Calculated properties

## In₂TeSe (R3m), 2D form, 2 layers
r2SCAN+D3(BJ) results
calculated minimum direct energy gap: 1.248 eV

## CsCl-type rubidium iodide, +2% biaxial strain in the (001) plane, other dimensions held
PBEsol results
calculated minimum direct energy gap: 3.486 eV
experiment: unstrained RbI (rocksalt, Fm-3m): band gap = 6.1 eV

## Ruddlesden-Popper distrontium titanate, -1.5% uniaxial strain along [001], other dimensions held
PBEsol results
calculated minimum direct energy gap: 2.103 eV

## BeCdSSe (P3m1), -2.4% biaxial strain in the (0001) plane
HSE06@PBE results
calculated minimum direct energy gap: 1.627 eV

## MoTe₄Br, 2D form, +1% uniaxial strain in its plane, at right angles to a shortest lattice vector
PBEsol results
calculated minimum direct energy gap: 1.088 eV

## MgZnSSe (P3m1)
HSE06@PBE results
calculated minimum direct energy gap: 2.726 eV

## α-germanium(II) telluride, +1.5% biaxial strain in the (0001) plane
PBE0@PBE results
calculated minimum direct energy gap: 1.540 eV

## YScIn2N4 (Pmm2)
GW (G0W0 from PBE) results
calculated minimum direct energy gap: 2.044 eV

## InAlP2 (P3m1), -4.5% biaxial strain in the (0001) plane
GW (G0W0 from PBE) results
calculated minimum direct energy gap: 2.053 eV
experiment: Al0.5In0.5P (alloy, F-43m): smallest direct gap = 2.69 eV (film, 5 K)

## AlBP₂ (P3m1), +1% biaxial strain in the (11-20) plane
HSE06@PBE results
calculated minimum direct energy gap: 2.012 eV

## lithium calcium aluminium fluoride (P3̄1c), -0.75% biaxial strain in the (0001) plane
HSE06@PBE results
calculated minimum direct energy gap: 10.26 eV
experiment: unstrained LiCaAlF6 (P-31c): optical gap = 10.7 eV (optical absorption edge)

## cubic sodium tetraselenoantimonate (I4̄3m), +0.5% biaxial strain in the (001) plane
PBEsol results
calculated minimum direct energy gap: 0.862 eV

## wurtzite beryllium monoxide (P6₃mc), at 6 GPa
GW (G0W0 from PBE) results
calculated minimum direct energy gap: 10.70 eV
experiment: BeO (P63mc) at ambient pressure: band gap = 10.6 eV

## dibarium germanate (I4/mmm), on the lattice of Ba2SnO4
HSE06@PBE results
calculated minimum direct energy gap: 3.826 eV

## zinc blende ZnS (F4̄3m), at 4.5 GPa
HSE06@PBE results
calculated minimum direct energy gap: 3.667 eV
experiment: ZnS (β, zincblende, F-43m) at ambient pressure: band gap = 3.84 eV

## Mg₂SnSiO₆ (R3), -1.5% biaxial strain in the (0001) plane
PBE results
calculated minimum direct energy gap: 3.671 eV

## rock salt strontium monoxide (Fm3̄m), -3% biaxial strain in the (001) plane
GLLB-SC results
calculated minimum direct energy gap: 6.609 eV
experiment: unstrained SrO (NaCl type, Fm-3m): smallest direct gap = 5.79 eV (single crystal, 2 K, direct gap at X point)

## Si3Ge2Sn (Imm2), +2.4% biaxial strain in the (001) plane, other dimensions held
LAK results
calculated minimum direct energy gap: 0.570 eV

## macedonite (lead(II) titanate)
GW (G0W0 from PBE) results
calculated minimum direct energy gap: 3.817 eV

## CdCl2 (R-3m)
PBE+D3(BJ) results
calculated minimum direct energy gap: 3.620 eV
experiment: band gap = 6.4 eV (single crystal, near-normal-incidence reflectance)

## aluminum vanadium nitride Al₃V₃N₈ (Pm)
PBEsol results
calculated minimum direct energy gap: 0.915 eV

## tetragonal rutile tin(IV) oxide
LDA results
calculated minimum direct energy gap: 1.080 eV
experiment: band gap = 3.7 eV (rutile, 0 K)

## dipotassium telluride (Fm3̄m)
HSE06@PBE results
calculated minimum direct energy gap: 3.016 eV

## YNiSb (F-43m)
LDA results
calculated minimum direct energy gap: 1.316 eV

## tungsten molybdenum telluride WMoTe₄ (Cm), 2D form, 1 layer
HSE06@PBE results
calculated minimum direct energy gap: 1.546 eV

## zinc blende magnesium selenide
PBE results
calculated minimum direct energy gap: 2.561 eV
experiment: band gap = 4.05 eV (zinc blende, 300 K)

## wurtzite AlN (P63mc)
PBEsol0 results
calculated minimum direct energy gap: 6.219 eV
experiment: band gap = 6.2 eV (adamantine, 300 K)

## InGaBP3 (Cm)
HSE06@PBE results
calculated minimum direct energy gap: 0.936 eV

## RbH (Fm-3m), on the lattice of CsH
r2SCAN+D3(BJ) results
calculated minimum direct energy gap: 3.351 eV
experiment: unstrained RbH (Fm-3m): band gap = 4.91 eV (powder, optical transmission)

## Al₂CS (R3m), -3.6% biaxial strain in the (0001) plane
HSE06@PBE results
calculated minimum direct energy gap: 2.616 eV

## ceria (ceric oxide), -2% uniaxial strain along [111]
PBEsol results
calculated minimum direct energy gap: 2.071 eV
experiment: unstrained CeO2 (cubic fluorite, Fm-3m): smallest direct gap = 3.27 eV (powder, UV-vis absorption)

## 2H-SiC (P63mc), -2.25% biaxial strain in the (10-10) plane
HSE06@PBE results
calculated minimum direct energy gap: 4.963 eV
experiment: unstrained SiC (3C, F-43m): smallest direct gap = 6.0 eV (298 K)